Simulation summary

Q: What does r2SCAN+U give for SrCoPuO6 (strontium cobalt plutonium oxide) (#163)?
A: The absolute local spin moment on Pu including SOC is 1.17 μB and the total ms (with SOC) is 0.96 μB per formula unit.

Q: What does GGA-PBEsol give for Nb4ZnSiC2 (#187)?
A: The bulk modulus is 190 GPa.

Task: estimate the r²SCAN result for the intermetallic YMgAu2 (100) surface (#225) (outermost layer YMg, subsurface 2 Au and, on the other side, outermost layer 2 Au, subsurface YMg).
Answer: average surface formation energy 1.28 J m⁻² and mean tensile surface stress τ (in-plane average) 0.7 N/m

Q: What does r²SCAN give for intermetallic YbMg2Cu9 (#194)?
A: The mean Bader charge on ytterbium atoms is 1.42 e, the mean Bader charge on magnesium atoms is 1.55 e and the mean Bader charge on copper atoms is -0.50 e.

Task: estimate the MS0 result for intermetallic BaLiMg2 (#123).
Answer: V/N 32.8 Å³/atom

Q: What does r2SCAN+rVV10 give for Pm-3m Sc3InN(100) on P4/nmm LaOCl(001) (remark: this method failed a lab check: work of separation)?
A: The W_sep is 0.46 J m⁻².

Q: What does r²SCAN give for In replacing Tl (InTl) in Tl2ZrF6 (thallium zirconium fluoride) (#164) (1/6 substitution)?
A: The lattice constant a is 6.113 Å, the lattice parameter c is 4.804 Å, the average nearest-neighbor distance at the 12-coordinate dopant site is 3.145 Å and the relative change in volume per atom is 0.454 %.

Q: What does HSE06+BSE give for SrCaMg4O6 (C2)?
A: The refractive index at λ = 589 nm from the Bethe–Salpeter equation is 1.957.

Task: estimate the SOGGA result for NaCuZnSnSe4 (I-4).
Answer: computed E_gap 0.19 eV

Task: estimate the r2SCAN shifted to the HSE06 gap result for Sr2ZrO2S2 (#139).
Answer: static index of refraction (electronic only) 2.19, electronic part of the relative permittivity (εel) 4.80, real refractive index (589 nm) 2.28, double refraction at long wavelengths 0.118, birefringence at a wavelength of 589 nm 0.149 and V-number 18

Q: What does r²SCAN give for BaIn2O4 (barium indium oxide) (#227)?
A: The computed E_gap is 2.14 eV.
In experiments on BaIn2O4 (monoclinic, P21/c), the band gap is 2.8 eV (powder, diffuse reflectance).

Q: What does HSE06+BSE give for C8H4N2 (#14) (at 0.5 GPa)?
A: The binding energy Eb of the lowest-energy direct exciton is 1.216 eV, the excitation energy of the lowest-lying bright excitonic state is 3.024 eV and the refractive index at λ = 589 nm from the Bethe–Salpeter equation is 1.974.

Q: What does r²SCAN give for Ba5Sb2O10 (Cmc21)?
A: The formation energy relative to the convex hull is 0.0 meV/atom, the crystal binding energy relative to isolated atoms is 5.10 eV/atom, the D_calc is 6.21 g/cm^3 and the spin-orbit-corrected formation energy per atom is -2.529 eV/atom.

Q: What does r²SCAN give for intermetallic LaIr2GaSn (#129)?
A: The bulk modulus is 139 GPa.

Q: What does r²SCAN give for the (10-12) surface of Ti3W2Si3O (P63/mcm)?
A: The specific surface energy is 2.31 J m⁻².

Task: estimate the PBEsol+DMFT at 600 K with a fixed double counting result for intermetallic NbFe (#166).
Answer: percentage of magnetic-ion-derived states at the poorer edge of the DMFT gap Eg, reported as 0 if Eg is zero or set by a wide band 0.00 %

Q: What does r2SCAN+rVV10 with HSE06 band edges give for Ge replacing P (GeP) in Sr3P4 (strontium phosphide) (#43) (16b site (0.08, 0.5, 1.0))?
A: The ZPL energy for hole capture by the -1 charge state is 0.79 eV, the E_rel (h⁺ capture at q = -1) is 0.24 eV, the mean phonon energy Eph for capture of a hole by the -1 charge state is 27 meV, the lower-bound Huang-Rhys factor for capture of a hole by the defect with charge -1 is 9.1, the classical NMP hole-capture barrier (initial charge state -1) is 0.30 eV and the vertical emission energy for radiative hole capture by the -1 state is 0.54 eV.

Q: What does r2SCAN+rVV10 give for CuMnTe2 (copper manganese telluride) (#115)?
A: The spectral reflectance R(λ) at 450 nm is 26 %, the spectral reflectance R(λ) at 550 nm is 23 %, the spectral reflectance R(λ) at 633 nm is 14 % and the spectral reflectance R(λ) at 650 nm is 12 %.

Q: What does r2SCAN+SOC give for C15H18N2O4 (P-1)?
A: The valence-band spin-splitting energy is 0.00 meV, the valence-band spin-splitting coefficient α is 0.00 eV Å, the spin-orbit-induced spin splitting in the conduction band is 0.00 meV and the linear spin-splitting coefficient of the conduction band is 0.00 eV Å.

Task: estimate the r2SCAN+rVV10 result for KZnNpSe3 (potassium zinc neptunium selenide) (#63).
Answer: formation energy relative to the convex hull 24 meV/atom, crystal binding energy relative to isolated atoms 4.06 eV/atom, D_calc 5.72 g/cm^3 and spin-orbit-corrected formation energy per atom -1.389 eV/atom

Task: estimate the HSE result for a neutral vacancy on the Sb sublattice (VSb) (site 3 of 4) in Zr3Pd4Sb4 (zirconium palladium antimonide) (#1) (supercell size: 33 atoms, reference: pure elements) (remark: doubtful: it includes the strain energy of another functional's geometry).
Answer: formation energy E_f 3.45 eV

Q: What does r²SCAN give for PrPd2Si2 (praseodymium palladium silicide) (#139)?
A: The shear modulus μ is 62 GPa and the Young's modulus E is 162 GPa.

Task: estimate the diffusion Monte Carlo on cohesion (with LDA's fixed nodes) result for Li4ScF7 (F-43m).
Answer: E_coh (DMC) 4.935 eV/atom

Task: estimate the r2SCAN+U result for CsTl2NpCl6 (cesium thallium neptunium chloride) (#14).
Answer: magnetisation μ0M 0.13 T

Task: estimate the r²SCAN result for intermetallic Pd4Pt4Bi (#139).
Answer: resistivity–mean free path product along the worst axis 10.6 ×10⁻¹⁶ Ω m²

Q: What does r²SCAN give for Pd3AuSb8 (palladium gold antimonide) (#148)?
A: The interband imaginary permittivity ε″ at 3 eV is 19 and the interband imaginary permittivity ε″ at 5 eV is 6.0.

Task: estimate the HSE06+D3(BJ) result for ordered In0.375Ga0.625Se0.625S0.375 (#156) (+0.75% (0001) biaxial strain).
Answer: lowest zone-centre optic mode frequency (negative when imaginary) 15.82 1/cm

Task: estimate the r2SCAN+rVV10 result for the B2 InTe (210) surface (outermost layer half a plane of In, subsurface Te).
Answer: surface relaxation Δz of the outer In atoms (relative to the slab center, outward positive) -1.33 Å

Task: estimate the r²SCAN result for CaZrO3 (calcium zirconium oxide) (#161).
Answer: shear modulus μ 78 GPa and Young's modulus E 200 GPa
As measured, CaZrO3 (Pnma) has a Young's modulus of 180 GPa (ceramic).

Task: estimate the r²SCAN result for YMg2Pd4Sn (R-3m).
Answer: partial DOS of Y 4d states at EF per eV and Y atom 0.49, partial DOS of Pd 4d states at EF per eV and Pd atom 0.13, partial DOS of Sn 5s states at EF per eV and Sn atom 0.058 and partial DOS of Sn 5p states at EF per eV and Sn atom 0.33

Q: What does r²SCAN give for β-MoO3 (P21/c)?
A: The formation energy relative to the convex hull is 0.0 meV/atom, the crystal binding energy relative to isolated atoms is 5.61 eV/atom and the D_calc is 4.39 g/cm^3.
As measured, MoO3 (orthorhombic, Pnma) has a density of 4.69 g/cm³. As measured, MoO3 (rhombic, Pnma) has a cohesive energy of 5.5367 eV per atom (0 K).

Q: What does r²SCAN give for intermetallic VCo6Ga5 (#65) (remark: metallic, and in good metals electrons carry most of the heat)?
A: The B/G ratio is 1.99, the longitudinal elastic wave velocity (vl) is 5.89 km s⁻¹, the S-wave velocity VS is 3.23 km s⁻¹, the average sound velocity is 3.60 km s⁻¹, the θ_Debye is 472 K and the minimal lattice thermal conductivity (k_min) is 1.3 W/m·K.